DFT results

CuSbTe [C2/m]; r2SCAN+rVV10; ε2 at 3 eV excluding the intraband (Drude) term 16; ε2 at 5 eV excluding the intraband (Drude) term 11
Au3AgLi4Se4 [C2/m]; WC (remark: doubtful: it includes the strain energy of another functional's geometry); enthalpy of formation -0.59 eV/atom
Ti2Se [P6_3/mmc]; revTPSS; volume 17.2 Å^3/atom [experimental value: Ti2Se (Pnnm): volume = 16.46 Å³/atom (diffraction)]
TaNi [P4/nmm]; PET-OMat-S (machine-learned potential); volume 14.5 Å^3/atom